DFT results

1. CdPb$_{3}$Se$_{4}$ [C2/m, no. 12]: HSE06 computed smallest direct gap 1.355 eV
2. GaAlCuS$_{3}$Br [Cm, no. 8]: HSE06 computed smallest direct gap 2.502 eV
3. CdSnMg$_{2}$Se$_{4}$ [C2/m, no. 12]: B3LYP computed smallest direct gap 2.542 eV
4. chalcopyrite ZnSiP$_{2}$ [I$\bar{4}$2d, no. 122], +0.8% biaxial strain parallel to (001): LDA computed smallest direct gap 1.127 eV [measured: unstrained ZnSiP2 (chalcopyrite, I-42d): smallest direct gap = 2.96 eV (298 K, at Gamma)]
5. GaIn$_{3}$Ca$_{2}$Te$_{8}$ [Pm, no. 6], +3.6% biaxial strain parallel to (010): HSE06 computed smallest direct gap 1.744 eV, energy relative to the unstrained cell 15.33 meV/atom, mean in-plane stress, positive in tension 1.839 GPa
6. Mg2Pb2SnS5 [R3m]: HSE06 computed smallest direct gap 1.169 eV
7. Pt$_{3}$S$_{2}$Te$_{2}$Se$_{2}$, isolated sheet: optB86b-vdW computed smallest direct gap 0.869 eV
8. Pb$_{7}$S$_{5}$Se$_{2}$ [C2/m, no. 12]: HSE03+SOC computed smallest direct gap 0.201 eV
9. RhNa$_{2}$O$_{2}$F [P$\bar{3}$m1, no. 164]: optB88-vdW computed smallest direct gap 1.593 eV
10. SrScCuTe3 [Cmcm], (110) surface, 4.0 Å film: HSE06 computed smallest direct gap 1.681 eV
11. SnGe$_{5}$ [P2$_{1}$/m, no. 11], (010) surface plane, 8.2-Å-thick slab passivated with hydrogen: vdW-DF2 computed smallest direct gap 0.790 eV
12. In6AlGaAs8 [Amm2]: HSE06 computed smallest direct gap 0.763 eV
13. SnI$_{2}$ [R$\bar{3}$m, no. 166], at the lattice parameters of PbI$_{2}$: HSE06 computed smallest direct gap 2.447 eV [measured: SnI2 (layered 2H-PbI2 type (1T) monolayer, P-3m1): band gap = 2.9 eV (monolayer, film, scanning tunnelling spectroscopy)]
14. PtGeS [Pca2$_{1}$, no. 29]: LDA computed smallest direct gap 1.326 eV
15. SiSe$_{2}$ [Ibam, no. 72], external pressure of 6 GPa: HSE06+D3 computed smallest direct gap 2.607 eV
16. HfGe$_{3}$O$_{8}$ [Cmmm, no. 65]: HSE06 computed smallest direct gap 3.864 eV